First-principles data

Formula  Space group  System  Method  Remark  Result  experimental value
CrK3H6  Fm-3m  -  r2SCAN meta-GGA  -  theoretical band-gap energy 3.03 eV  -
PbNiCe  P63/mmc  -  r2SCAN meta-GGA  -  lowest zone-centre optic mode frequency (negative when imaginary) -76.40 1/cm  -
NbAlPb2O6  Pmm2  -  DFT (PBEsol)  -  lowest zone-centre optic mode frequency (negative when imaginary) 24.37 1/cm; ⟨ε_∞⟩ 6.956; directionally averaged long-wavelength refractive index 2.638  -
Zn6RuMg2  C2/m  -  r2SCAN meta-GGA  -  reflectance at a wavelength of 450 nm 63 %; reflectance at a wavelength of 550 nm 59 %; reflectance at a wavelength of 633 nm 62 %; reflectance at a wavelength of 650 nm 62 %  -
K5CsF6  C2/m  -  r2SCAN + SOC  -  spin splitting ΔE_VB 0.00 meV; valence-band spin-splitting coefficient α 0.00 eV Å; SOC-induced conduction-band spin splitting 0.00 meV; CB spin-splitting coefficient α 0.00 eV Å  -
LiTaPtCd  F-43m  -  DFT (PBEsol)  -  harmonic mean of the directional hole effective masses 0.380 m_0; G_Hill 70.66 GPa; isotropic Young's modulus in the Voigt–Reuss–Hill (VRH) scheme 185.4 GPa; elastic stiffness c11 213.2 GPa; elastic stiffness c12 139.9 GPa  -
ZrLu2N3  P63/mmc  -  r2SCAN meta-GGA  -  theoretical band-gap energy 0.00 eV  -
Ni7LuO12  Im-3  -  r2SCAN+U  -  partial DOS of Lu 5d states at E_F per eV and Lu atom 0.014; partial DOS of Lu 4f states at E_F per eV and Lu atom 0.002; partial DOS of Ni 3d states at E_F per eV and Ni atom 0.15; partial DOS of O 2p states at E_F per eV and O atom 0.15  -
Te2Se  R3m  -  r2SCAN meta-GGA  -  ordinary refractive index 5.204; n_c 3.616  -
CaF2  Fm-3m  Y on Ca's site next to interstitial H  PBE0  the host may rearrange around Y_Ca–H_i(-1)  (0/-) charge transition level above the VBM 9.37 eV  -
cubic LaAlO3  Pm-3m  -  GW (G0W0 from HSE06)  -  theoretical band-gap energy 5.31 eV  LaAlO3 (R-3c): band gap = 5.6 eV (single crystal, optical measurement)
C2N4O4S3  C2/c  at 3 GPa  HSE06+D3(BJ)  without LO-TO splitting  highest-frequency Γ mode without LO–TO splitting 1649 1/cm  -